Calculated properties

According to B3LYP, LaTi2Al20 in Fd-3m has a magnetic moment of 0.00 Bohr magnetons per atom.
According to PBEsol, CoNiPt6 in I4/mmm has a calculated Eg of 0.00 eV.
According to r2SCAN, FeZn in Pmma has an atomic volume of 12.6 A^3/atom.
At the r2SCAN level, NiRh4Al5 in P4/mmm (remark: metallic, and in good metals electrons carry most of the heat) shows a ratio of bulk modulus to shear modulus of 2.00, a longitudinal speed of sound of 6.67 km s⁻¹, a transverse sound velocity of 3.66 km s⁻¹, an average sound velocity of 4.08 km s⁻¹, a Debye temperature θD of 517 K and a minimum lattice thermal conductivity of 1.4 W m⁻¹ K⁻¹.
According to r2SCAN, Sc8IrPd2 in C2/m has a bulk modulus of 88 GPa.
At the HSE06 level, a Mg-for-Y substitution in barium yttrium oxide in Pnma (site 4c at 0.07 0.25 0.39) shows an ε(+/-) − Ev of 1.05 eV and an Ec − ε(+/-) of 3.80 eV.
At the r²SCAN0 level, PdTl₂F₆ in Fm3̄m shows a calculated largest energy gap near the Fermi level of 3.991 eV and a calculated electronic gap between occupied and empty levels of 3.991 eV.
At the r²SCAN+rVV10 level, a (103)-oriented surface of LaCuSb₂ in P4/nmm shows a surface energy per unit area of 0.97 J m-2.
According to r2SCAN, CoPd₄Au in Pmmm has an imaginary part of the interband dielectric function at 0.5 eV of 72, an imaginary part of the interband dielectric function at 0.75 eV of 56, an imaginary part of the interband dielectric function at 1 eV of 46, an imaginary part of the interband dielectric function at 1.25 eV of 41, an imaginary part of the interband dielectric function at 1.5 eV of 33 and an imaginary part of the interband dielectric function at 2 eV of 20.
At the r2SCAN level, a dilute Sb impurity in orthorhombic dinickel silicide (remark: it replaces Si) shows an E_sol at the solubility limit of 1.26 eV and a change in volume on solute incorporation of 9.8 Å³ per solute atom.
According to r2SCAN, Pt₂Al₃ in P3̄m1 has a λe-ph of 0.17, a relative contribution of the three lowest phonon branches to λ of 27 %, a superconducting transition temperature of 0.00 K, a superconducting Tc from anisotropic theory of 0.00 K, a renormalized Sommerfeld coefficient γ0(1 + λep) of 2.3 mJ/(K² mol of formula units) and a spin-summed Fermi-level DOS of 0.17 per eV per atom.
According to r²SCAN with HSE06 band edges, a Nd-for-Y substitution in SrY₂Si₃O₁₀ in P1̄ (site 2i at 0.36 0.75 0.99, in the growth that favours it most) (remark: further charges may be stable) has a ΔHf (EF = E_VBM + Eg/2) of 0.01 eV.
According to r²SCAN with spin–orbit coupling, electron transport in CdBeTe₂ in Cm has a thermopower S with 1e+18 carriers/cm³ at 600 K of -622 μV/K, a thermopower S with 1e+19 carriers/cm³ at 600 K of -426 μV/K, a thermopower S with 1e+20 carriers/cm³ at 600 K of -240 μV/K and a thermopower S with 1e+21 carriers/cm³ at 600 K of -96 μV/K.
According to r2SCAN, Ni₁₄IrGa in Amm2 has a magnitude of the Ir spin magnetic moment with spin-orbit coupling of 0.40 μB and a total spin magnetization with SOC of 9.92 μB per formula unit.
At the r²SCAN+rVV10 level, PbIn2Te2Se2 in Cccm shows an average Bader volume of Pb of 27.0 Å3, an average Bader volume of In of 20.8 Å3, an average Bader volume of Te of 40.4 Å3 and an average Bader volume of Se of 33.8 Å3.
At the r2SCAN level, Cs2NiCl5 in P4/mmm shows a magnetic moment of 0.00 Bohr magnetons per atom.
According to PBE0, cubic perovskite YAlO3 in Pm-3m has a calculated minimum direct band gap of 5.818 eV.
At the WC level, TaFeNi₂ in P4/mmm shows a calculated Eg of 0.00 eV.
At the derived from DFT (r²SCAN) level, Zn2InPN4 in Pmn21 shows a band gap of the r2SCAN starting point for G0W0 of 1.89 eV.
At the HSE06 with spin–orbit coupling level, Be2SnSiP4 in I-4 shows a ratio of a-axis electrical conductivity to relaxation time at 900 K without doping of 0.00030 ×10¹⁸ per Ω m s and a relaxation-time-normalized electrical conductivity of the undoped crystal parallel to the c axis at 900 K of 0.00019 ×10¹⁸ per Ω m s.
At the r2SCAN level, a (110)-oriented surface of Cs₂Al₂As₂O₇ in Imm2 (terminated by half a plane of CsO₂ over As) shows an ESS − EV (filled surface states) of 1.12 eV, an empty surface state depth below EC of 1.77 eV and an azimuthally averaged tensile surface stress of 0.7 N/m.
At the r2SCAN level, SrZnF5 in C2/c shows a magnitude of CQ(Zn) of 23.1 MHz and a frequency of the uppermost Zn NQR line of 6.60 MHz.
According to r²SCAN+rVV10, CsCl-type FeCo has a bulk modulus of 208 GPa. In the lab, it shows a bulk modulus of 188 GPa (300 K).
According to PBEsol, Cd₂Zn₃S₂Se₃ in Imm2 (+1% biaxial strain in the (001) plane) has a strain energy Es of 0.926 meV atom⁻¹ and an average of the two in-plane principal stresses (tension taken as positive) of 0.635 GPa.
According to PET-OMat-S (machine-learned potential), TaVW₆ in Cmmm (remark: without LO-TO splitting) has a top zone-centre optical mode of 276 cm-1.
At the HSE06 level, the (110) surface of MgGa5 in C2/m (11.0 Å film) shows a work function Φ of 4.23 eV.
According to r²SCAN+U, Ba₂ScWO₆ in C2/m has a calculated Eg of 1.17 eV.
At the r2SCAN level, La5Ru3In2 in I213 shows an imaginary part of the interband dielectric function at 3 eV of 16 and an imaginary part of the interband dielectric function at 5 eV of 7.5.
According to PBEsol, Ba₄NaAgLi₂Te₄F₄ in I4̄2m has an atomic volume of 24.8 A^3/atom.
According to r2SCAN, YHf₃ in Pm3̄m has a calculated density of 10.66 g/cm³, a decomposition energy ΔEd (compound minus competing phases) of 238 meV atom⁻¹, an energy of cohesion of 5.56 eV atom⁻¹ and an electronic DOS g(EF) of 1.46 per eV per atom.
At the r2SCAN level, CaNiGe₂ in Immm shows a free-carrier plasma frequency of 3.40 eV, an rms Fermi velocity ⟨v_F²⟩^(1/2) of 4.84 ×10⁵ m/s, a λ × ρ0 of 22.9 ×10⁻¹⁶ Ω m², a smallest intraband plasma frequency of 2.04 eV, an ωp,max of 4.72 eV and a best-axis ρλ of 12.3 ×10⁻¹⁶ Ω m².
At the PBEsol+SOC level, a thin (0001)-oriented layer of aluminum (about 14 Å thick, with Ti for the outermost Al) shows a DOS near EF (about ±0.2 eV) of 0.951 states/eV per atom, a maximum atom-resolved spin moment of 0.531 μB and a maximum magnitude of the site-projected orbital moment of 0.007 μB.